First-principles data

Nb$_3$Pd$_2$ in #139 by optB88-vdW (remark: doubtful: it includes the strain energy of another functional's geometry) -> E$_f$ -0.26 eV/atom
Bi$_4$Cu$_4$S$_9$ in #62, phosphorus-on-sulfur substitution, Wyckoff position 4c at (0.19, 0.25, 0.25), growth conditions giving the defect its lowest formation energy by r2SCAN with HSE06 band edges (remark: further charges may be stable) -> E$_{form}$ (E$_F$ at midgap) 0.94 eV
rutile manganous fluoride in #136 by PBE+D3 (remark: D3 may have made this false; in its own antiferromagnetic order) -> magnetic moment 0.00 Bohr magnetons per atom
Li$_8$O$_6$Os in #2 by r2SCAN -> absolute value of the spin moment μ$_S$ at the Os site (SOC included) 0.94 μB
perovskite-type rubidium niobate in #38 by r2SCAN -> bulk modulus K 94 GPa
Ti4NbIn3 in I4/mmm, (116) surface by r2SCAN -> specific surface energy 1.77 J m⁻²
TaNbP2 in Pmm2 by r2SCAN -> minimum optical phonon frequency ω$_{min}$ at the Γ point (imaginary modes negative) 83.09 cm⁻¹
Ce$_2$P$_6$Sr$_3$Zr in #12 by r2SCAN+rVV10 -> m$_e$* at 18° from the ab-plane normal 0.98 m_e, electron effective mass along the b axis 1.3 m_e, effective mass m$_n$* for electrons 18° away from the a axis 1.5 m_e
rock-salt YAs in Fm-3m, on the lattice of NpAs by HSE06 -> electronic DOS in a window of about ±0.2 eV centered on the Fermi energy 0.060 states/eV per atom
RbLaSnBr6 in P312 by sX-LDA -> calculated band gap E$_g$ 3.93 eV
amorphous Ni$_{66}$W$_{34}$ by r2SCAN (remark: a learned potential made the glass) -> mass per unit volume 13.574 g cm⁻³, formation energy 0.152 eV/atom
BaInGa2Ge in Imm2 by r2SCAN -> second-order elastic constant C$_{44}$ 28.6 GPa, second-order elastic constant C$_{55}$ 41.4 GPa, second-order elastic constant C$_{66}$ 28.4 GPa
amorphous Bi$_2$O$_3$–Ta$_2$O$_5$–ZrO$_2$ (31.5 mol% Bi$_2$O$_3$, 29.8 mol% Ta$_2$O$_5$, 38.7 mol% ZrO$_2$) by r2SCAN+rVV10 (remark: a learned potential made the glass) -> isochoric specific heat capacity from harmonic phonons at 500 K 0.332 J/g·K, isochoric specific heat capacity from harmonic phonons at 600 K 0.342 J/g·K
YZnF5 in C2/c by HSE06 -> ε$_{inf}$ 2.12, refractive index n 1.46, optical birefringence 0.015, reflectivity below the band gap 0.035, electronic polarizability 6.60 Å³ per formula unit
Y8Ru3Au2 in Cmmm by r2SCAN -> volume-normalised absorption cross-section of a small spherical particle in water over 400–700 nm 21 μm²/μm³, volume-normalised absorption cross-section of a small spherical particle in water over 700–1350 nm 7.3 μm²/μm³
marcasite lithium superoxide in #58 by r2SCAN -> B/G 1.41, longitudinal wave velocity 6.61 km/s, transverse speed of sound 3.99 km/s, Debye-averaged speed of sound 4.41 km/s, T$_{Debye}$ 632 K, glass limit of κ$_{lat}$ 1.9 W m-1 K-1
NiO$_2$Te in #166 by r2SCAN+U -> volume 13.3 Å³ per atom
AlCa$_3$Zn$_8$ in #160 by r2SCAN -> Ca 3d projected DOS at the Fermi level (states/eV per Ca atom) 0.57, Zn 3d projected DOS at the Fermi level (states/eV per Zn atom) 0.009, Al 3p projected DOS at the Fermi level (states/eV per Al atom) 0.37
CaCu$_2$F$_6$ in #12 by HSE06 -> largest sphere-integrated Cu moment magnitude 0.82 μB
AgGaSiS4 in I-4 by r2SCAN -> B/G 2.20, longitudinal wave velocity 4.44 km/s, transverse speed of sound 2.36 km/s, Debye-averaged speed of sound 2.64 km/s, T$_{Debye}$ 280 K, glass limit of κ$_{lat}$ 0.65 W m-1 K-1
FeB-type CuLa by r2SCAN -> ⟨q$_{Bader}$⟩(La) 1.08 e, ⟨q$_{Bader}$⟩(Cu) -1.08 e
cubic Rh(100) on a cubic Cu$_3$VS$_4$(100) substrate, lattice match 2 by r2SCAN+rVV10 -> smallest cross-interface atomic separation 2.31 Å, interface dipole -0.00129 eV
BMgNaO$_3$ in #12 by r2SCAN -> E$_f$ -2.62 eV/atom
elemental sulfur in #154, +1.5% strain applied along the [0001] axis by HSE06+BSE -> E$_B$ of the lowest-lying direct exciton 0.791 eV, E$_{opt}$ (first bright exciton) 2.898 eV, BSE refractive index at 589 nm 2.661; vs expt.: unstrained S (orthorhombic, Fddd): refractive index 2.04 (at 589 nm, single value)
ordered In$_{0.4}$Al$_{0.6}$N in #166 by DD-PBE0 -> calculated minimum direct band gap 3.492 eV
La2Cu2O5 in P42/m by r2SCAN+U -> volume 13.6 Å³ per atom; vs expt.: La2Cu2O5 (Pbam): volume 12.52 Å³/atom (296 K, diffraction)
Rh$_2$Sc$_7$Se$_2$ in #44 by r2SCAN -> second-order elastic constant C$_{11}$ 141 GPa, second-order elastic constant C$_{12}$ 72.4 GPa, second-order elastic constant C$_{13}$ 65.8 GPa, second-order elastic constant C$_{22}$ 148 GPa, second-order elastic constant C$_{23}$ 62.3 GPa, second-order elastic constant C$_{33}$ 118 GPa
niobium(IV) oxide in #88, evaluated at temperature T = 300 K by r2SCAN -> 100 × F$_{cubic}$/F$_{harmonic}$ at classical thermal displacements 15, four-phonon scattering as a percentage of all scattering of heat-carrying phonons 3, percentage of lattice thermal conductivity from wave-like tunnelling 8
silver orthothiophosphate in #121, under biaxial strain of -3% in the (001) plane by GW (G0W0 from HSE06) -> calculated band gap E$_g$ 2.42 eV; vs expt.: unstrained Ag3PS4 (Pmn21): optical gap 2.43 eV (at room temperature, by diffuse reflectance)
Cs$_4$GeO$_4$ in #2 by r2SCAN -> hull distance 0.0 meV atom⁻¹, cohesive energy 3.75 eV/atom, crystal density 4.97 g cm⁻³
CrLa$_2$N$_4$ in #62 by r2SCAN -> nearest-neighbour Cr–N distance 1.71 Å, nearest-neighbour La–N distance 2.46 Å
Ba2Ti5O9 in Pmm2 by r2SCAN+U -> electron effective mass along the b axis 0.69 m_e, electron effective mass along a 1.3 m_e, electron effective mass along the c axis 1.4 m_e